Nb (Im-3m): calculated and measured properties

Debye temperature: calculated: revTPSS 251 K; RPBE 226 K; r2SCAN meta-GGA 204 K; GGA-PBE 227 K; optB86b-vdW 212 K; PET-MAD-S 1.6 (machine-learned potential) 124.4 K; r2SCAN+D3 209 K; rVV10 258 K; DFT-LDA 194 K; revPBE+D3 241 K; MEAM (force field) 248.8 K; optB88-vdW 169 K; GGA-PBEsol 239.6 K; vdW-DF2 202 K | expt.: 277 K (calorimetric, low-temperature specific heat); 275 K (bcc, 298 K); 281 K
Heat capacity at 300 K: calculated: r2SCAN meta-GGA 25.17 J/(K mol Nb); DFT-LDA 25 J/(K mol Nb); PET-OMAD-S (machine-learned potential) 24.3 J/(K mol Nb); GGA-PBEsol 25.07 J/(K mol Nb); GGA-PBE 25.21 J/(K mol Nb) | expt.: 24.5 J/(mol K) (heat capacity, 298 K); 24.6 J/(mol K) (heat capacity, standard conditions); 25 J/(mol K) (heat capacity, 293 K); 5.95 cal/(mol K) (heat capacity, A2, 298 K)
C44: calculated: GGA-PBEsol 18.26 GPa; RPBE 16.74 GPa; OFR2 18.6 GPa; HSE06 hybrid DFT 10.74 GPa; revPBE+D3 19.6 GPa; MACE-MPA-0 (machine-learned potential) -16.71 GPa; PET-OMat-S (machine-learned potential) -7.57 GPa; SCAN -5.93 GPa; GGA-PBE 15.63 GPa; r2SCAN meta-GGA 12.1 GPa; CHGNet 0.3.0 (machine-learned potential) 4.72 GPa; HISS 12.21 GPa; DFT-LDA 10.13 GPa; MS2 11.77 GPa | expt.: 29 GPa (bcc); 29.3 GPa (single crystal, 298 K); 29.4 GPa (single crystal, 77 K, ultrasonic pulse-echo)
Grüneisen parameter at 300 K: calculated: r2SCAN meta-GGA 1.747; GGA-PBE 1.701; GGA-PBEsol 1.665; DFT-LDA 1.645; PET-OMAD-S (machine-learned potential) 1.617 | expt.: 1.68; 1.59 (298 K, ultrasonic bulk modulus with handbook expansion and heat capacity); 1.6 (bcc); 1.7
Transverse speed of sound: calculated: GGA-PBE 1.796 km/s; rVV10 2.05 km/s; GFN1-xTB (tight binding) 2.098 km/s; r2SCAN+D4 1.69 km/s; vdW-DF2 1.65 km/s; PET-MAD-S 1.6 (machine-learned potential) 0.964 km/s; BEEF-vdW 1.85 km/s; PET-OMAD-S (machine-learned potential) 1.589 km/s; ADP (force field) 2.453 km/s; PBE+D3 1.85 km/s; DFT-LDA 1.6 km/s; r2SCAN meta-GGA 1.63 km/s; GGA-PBEsol 1.839 km/s; AM05 1.88 km/s | expt.: 2092 m/s, or 2.092 km/s (293 K); 2090 m/s, or 2.09 km/s; 2.1 km/s (polycrystal, 293 K); 2.11 km/s (ultrasonic)
Electron-phonon coupling: calculated: linear response in r2SCAN 1.6; r2SCAN meta-GGA 1.581; GGA-PBEsol 1.388 | expt.: 0.97 (empirical, from tunnelling and Tc data)